DFT results

Q: What does HISS give for Rh2AuAl (P4/mmm) (remark: without LO-TO splitting)?
A: The highest phonon wavenumber at q = 0 (without LO–TO splitting) is 256 cm⁻¹.

Q: What does DFT-PBEsol give for Al4NAs2Sb (I-4) (remark: without LO-TO splitting)?
A: The highest phonon wavenumber at q = 0 (without LO–TO splitting) is 555 cm⁻¹.

Task: estimate the DFT-PBEsol result for tetragonal Ge1 Mn1 Sc1 (P4/nmm, no. 129) (remark: without LO-TO splitting).
Answer: highest phonon wavenumber at q = 0 (without LO–TO splitting) 288 cm⁻¹

Q: What does r²SCAN+U give for monoclinic B1 O3 Ti1 (C2/c, no. 15) (remark: without LO-TO splitting)?
A: The highest phonon wavenumber at q = 0 (without LO–TO splitting) is 1225 cm⁻¹.

Task: estimate the DFT (r2SCAN) result for hexagonal Co1 S1 (P63/mmc, no. 194) (with the lattice vectors of TaS) (remark: without LO-TO splitting).
Answer: highest phonon wavenumber at q = 0 (without LO–TO splitting) 234 cm⁻¹

Experimentally, unstrained Mg2 Si1 (Fm-3m) has a highest zone-centre phonon of 266.9 cm⁻¹ (300 K, infrared-active TO mode).
Task: estimate the WC result for cubic Mg2 Si1 (Fm-3m, no. 225) (uniaxial strain ε = +1.2% along [001]) (remark: without LO-TO splitting).
Answer: highest phonon wavenumber at q = 0 (without LO–TO splitting) 275 cm⁻¹

Experimentally, YVO4 (I41/amd) has a highest zone-centre phonon of 891.1 cm⁻¹ (Raman).
Task: estimate the rVV10 result for YVO4 (I41/amd) (remark: without LO-TO splitting).
Answer: highest phonon wavenumber at q = 0 (without LO–TO splitting) 874 cm⁻¹

Q: What does r²SCAN+rVV10 give for orthorhombic Br1 F3 Sn2 (Cmcm, no. 63) (remark: without LO-TO splitting)?
A: The highest phonon wavenumber at q = 0 (without LO–TO splitting) is 423 cm⁻¹.

Q: What does PET-OMAD-S (machine-learned potential) give for trigonal C1 N5 Ti4 V2 (P3m1, no. 156) (remark: without LO-TO splitting)?
A: The highest phonon wavenumber at q = 0 (without LO–TO splitting) is 773 cm⁻¹.

Task: estimate the DFT-PBEsol result for orthorhombic Ag1 Bi1 Sn2 (Cmcm, no. 63) (remark: without LO-TO splitting).
Answer: highest phonon wavenumber at q = 0 (without LO–TO splitting) 125 cm⁻¹

Task: estimate the PET-MAD-S 1.6 (machine-learned potential) result for cubic Ba1 Mo1 O6 Sr1 Zn1 (F-43m, no. 216) (remark: without LO-TO splitting).
Answer: highest phonon wavenumber at q = 0 (without LO–TO splitting) 804 cm⁻¹

Task: estimate the hybrid DFT (HSE06) result for orthorhombic ordered In0.75Al0.25P0.25Sb0.75 (Amm2, no. 38) (with the lattice vectors of In3AlAsSb3) (remark: without LO-TO splitting).
Answer: highest phonon wavenumber at q = 0 (without LO–TO splitting) 319 cm⁻¹

Q: What does DFT (r2SCAN) give for rhombohedral ordered Mg0.4Zn0.6S0.6Te0.4 (R3m, no. 160) (remark: without LO-TO splitting)?
A: The highest phonon wavenumber at q = 0 (without LO–TO splitting) is 390 cm⁻¹.

In experiments on SnTe (Fm-3m), the zone-centre TO phonon is 3.2 meV (rock salt, 4 K).
Q: What does rev-vdW-DF2 give for cubic SnTe (remark: negative for an imaginary frequency, though too near zero to be told from a real one; without LO-TO splitting)?
A: The highest phonon wavenumber at q = 0 (without LO–TO splitting) is -14 cm⁻¹.

Task: estimate the PET-OMat-S (machine-learned potential) result for trigonal ordered Mg0.25Zn0.75Se (P3m1, no. 156) (remark: without LO-TO splitting).
Answer: highest phonon wavenumber at q = 0 (without LO–TO splitting) 307 cm⁻¹

Q: What does PET-OMAD-S (machine-learned potential) give for rhombohedral Nb1 Pt1 (R-3m, no. 166) (remark: without LO-TO splitting)?
A: The highest phonon wavenumber at q = 0 (without LO–TO splitting) is 172 cm⁻¹.